Computed values

[HSE06] AgCuGeF6 (space group P-31c): theoretical minimum direct band gap = 1.90 eV, theoretical band-gap energy (incl. SOC) = 1.84 eV, theoretical SOC-corrected minimum direct gap = 1.84 eV
[r2SCAN] Ce2SbON (space group I-4m2): effective hole mass parallel to the ab plane = 0.65 m_e, hole effective mass along c = 3.1 m_e
[r2SCANh] anatase (TiO2) (remark: without LO-TO splitting): top zone-centre optical mode = 642 1/cm; vs experiment: highest zone-centre phonon = 639 cm⁻¹ (anatase, powder, Raman)
[r2SCAN+rVV10] CePtSb (space group F-43m): Sb 5s PDOS per atom integrated over occupied states = 1.5, band center ε_5s − E_VBM of occupied Sb states = -9.95 eV, Sb 5p PDOS per atom integrated over occupied states = 3.5, band center ε_5p − E_VBM of occupied Sb states = -3.17 eV
[r2SCAN+rVV10] orthorhombic IrSi(010) with a monoclinic TaSe3(10-1) overlayer: work of separation per unit area = 1.04 J m⁻², shortest interatomic distance across the interface = 2.27 angstrom, V_CPD = 0.28 eV
[HSE06 under pressure (with r2SCAN's cells and pressures)] Rh2O3 (space group Immm): change in the lowest direct HSE06 energy gap per unit volumetric strain = -4.85 eV
[HISS] YGe3 (space group Cmcm): minimum optical phonon frequency ω_min at the Γ point (imaginary modes negative) = 45.78 1/cm
[r2SCAN+rVV10 shifted to the HSE06 gap] Cs2(N3)Br (space group P4/mbm): energy at which direct absorption first reaches 1 per micrometre = 5.52 eV, theoretical absorption threshold measured from the band-gap energy = 0.25 eV, energy at which direct absorption first reaches 10 per micrometre = 5.86 eV, direct optical absorption coefficient α at λ = 589 nm = 0.00 per μm, ideal PCE at 0.5 μm absorber thickness (direct transitions only) = 0.0 %
[r2SCAN+rVV10 with HSE06 band edges] C18H15CrNO3 (space group P-1), F_O, site 2i at 0.41 0.1 0.03: ZPL (e⁻ capture at q = +1) = 2.53 eV, Franck–Condon shift for electron capture at charge +1 = 1.00 eV, mean phonon energy ħω for electron capture at q = +1 = 81 meV, lower bound on the HR factor for electron capture at charge +1 = 12.3, configuration-coordinate crossing-point barrier for electron capture by the +1 charge state = 0.59 eV, luminescence peak if a centre of charge +1 captures an electron radiatively = 1.53 eV
[HSE06] NpNb2O8 (space group C2/m): maximum absolute site-projected moment within Np spheres = 0.83 μB
[r2SCAN+rVV10] Au2RuF8 (space group P-1): E_exfol = 21.7 meV/Å², per-atom exfoliation energy = 82 meV per atom, monolayer ionization potential = 7.15 eV, electron affinity EEA of the free-standing monolayer = 6.91 eV
[r2SCAN] Y6Ge3S14 (space group P3): electron effective mass for density of states calculations = 2.0 m_e, 300 K effective density of conduction-band states NC = 6.8e+19 cm^-3, splitting between the lowest and second-lowest conduction bands = 0.14 eV, effective mass (holes) = 7.1 m_e, mdh* = 12 m_e, effective valence band density of states (300 K) = 1e+21 cm^-3
[r2SCAN] La2MgNi2 (space group Immm): Ni atomic magnetic moment μ(Ni) = 0.10 μB
[r2SCAN+rVV10] K3Ag3P2 (space group R-3m): cell volume per atom = 25.7 A^3/atom
[r2SCAN] NbFeSb half-Heusler: frequency of the most intense Raman mode = 209 1/cm, Raman peak area percent (strongest line) = 73, Raman efficiency (strongest line) = 9600 ×10⁻⁹ per cm per sr, total Raman scattering efficiency = 13000 ×10⁻⁹ per cm per sr, directionally averaged high-frequency permittivity = 22.03
[r2SCAN+rVV10] tetragonal ThOTe(001) with a tetragonal PbBrF(001) overlayer: work of separation per unit area = 0.420 J m⁻², shortest interatomic distance across the interface = 3.62 angstrom, interface dipole (ID) = 0.0952 eV
[r2SCAN] weberite-type Dy3TaO7 (space group C2221), at 300 K: ω at 50% κph accumulation (100 nm grains) = 62 1/cm, ω at 90% κph accumulation (100 nm grains) = 252 1/cm
[r2SCAN] amorphous Zr-Ti (33 at.% Ti, balance Zr) (remark: a learned potential made the glass): material density = 5.991 g/cm^3, average coordination number = 12.193, mean nearest-neighbour bond distance = 3.106 angstrom, formation energy = 0.136 eV/atom
[r2SCAN+rVV10] VTc2O9 (space group Cmc21): mdh* = 18 m_e, effective valence band density of states (300 K) = 1.8e+21 cm^-3, energy separation to the next valence band of the same spin = 0.00 eV
[r2SCAN+rVV10 with HSE06 band edges] Ga(010) on a rutile-type MgF2(110) substrate: n-SBH = 3.04 eV
[PBEsol] Sr3Ru2S7 (space group I4/mmm): E_f = -1.05 eV/atom
[r2SCAN] RbAu3Sn4 (space group P4/mmm): D_calc = 9.16 g/cm^3, cohesive energy of the solid = 3.19 eV/atom, Fermi-level density of states = 0.43 per eV per atom
[r2SCAN] C-type Sc2O3, Si_Sc-Si_Sc associate (remark: some electrons of Si_Sc–Si_Sc(-4) may be the host's own): transition level (−2/−4) above Ev = 4.55 eV
[RPBE] HfZnGe2(112) slab (space group P4/nmm): E_ads(H) from RPBE = -0.01 eV